{"formula": "hexagonal Hf3Cu4Ge2", "sg": "No. 189", "xc": "r²SCAN", "ε2 at 0.5 eV excluding the intraband (Drude) term": 33, "ε2 at 0.75 eV excluding the intraband (Drude) term": 30, "ε2 at 1 eV excluding the intraband (Drude) term": 26, "ε2 at 1.25 eV excluding the intraband (Drude) term": 20, "ε2 at 1.5 eV excluding the intraband (Drude) term": 22, "ε2 at 2 eV excluding the intraband (Drude) term": 21}
{"formula": "monoclinic C6H8N4O4", "sg": "No. 9", "xc": "r²SCAN+rVV10 shifted to the HSE06 gap", "photon energy at which the direct absorption coefficient reaches 1 μm⁻¹ [eV]": 3.84, "computed onset energy in excess of the band gap Eg [eV]": 0.07, "photon energy at which the direct absorption coefficient reaches 10 μm⁻¹ [eV]": 4.57, "direct optical absorption coefficient α at λ = 589 nm [per μm]": 0.00, "ideal PCE at 0.5 μm absorber thickness (direct transitions only) [%]": 0.1}
{"formula": "orthorhombic Ni6AlB2", "sg": "No. 71", "xc": "r²SCAN", "stiffness coefficient c44 [GPa]": 87.1, "stiffness coefficient c55 [GPa]": 87.9, "stiffness coefficient c66 [GPa]": 129}
{"formula": "monoclinic C12H14CdI2N2", "sg": "No. 15", "xc": "r²SCAN+rVV10", "me* along b [m_0]": 0.73, "electron mass 13° off the ab-plane normal [m_0]": 9.2, "effective mass of electrons at an angle of 13° to the crystallographic a axis [m_0]": 18}
{"formula": "In2Cu", "sg": "C2/c", "xc": "r²SCAN+SOC", "mean atomic volume [A^3/atom]": 20}
{"formula": "Mn2O3", "sg": "R-3c", "experimental value": "Mn2O3 (Pbca): ordered moment = 3.5 μB (for Mn, 2 K, neutron powder diffraction)", "xc": "r²SCAN", "remark": "doubtful: this method may have relaxed the cell to another structure than the given one", "maximum site-projected spin moment [μB]": 4.331}
{"formula": "Ta3Mn3Co3AlGa2", "sg": "Imm2", "xc": "r²SCAN+rVV10", "mixing enthalpy with respect to F-43m TaMnCoGa and F-43m TaMnCoAl [meV atom⁻¹]": -0.878}
{"formula": "pyrite-type iron diselenide", "case": "I replacing Se (ISe)", "xc": "HSE06", "E(0/+) - E_VBM [eV]": 1.57, "E_CBM - E(0/+) [eV]": 0.01}
{"formula": "hexagonal YbRh3B2", "sg": "No. 191", "xc": "r²SCAN", "computed Eg (with SOC) [eV]": 0.00}
{"formula": "FeNi7", "sg": "Fm-3m", "xc": "r²SCAN", "ωp [eV]": 6.57, "rms band velocity at the Fermi level [×10⁵ m/s]": 4.53, "ρ·λ [×10⁻¹⁶ Ω m²]": 6.77, "transport spin polarisation [%]": 55}
{"formula": "YAP (yttrium orthoaluminate)", "case": "Mn-on-Y substitution", "xc": "r²SCAN with HSE06 band edges", "E(2−/−) - E_VBM [eV]": 7.13, "E_CBM - E(2−/−) [eV]": 0.23}
{"formula": "tetragonal CaNiRhGa2", "sg": "No. 119", "xc": "r²SCAN", "abs. cross section per particle volume (small sphere in water, 400–700 nm) [μm²/μm³]": 21, "abs. cross section per particle volume (small sphere in water, 700–1350 nm) [μm²/μm³]": 6.0}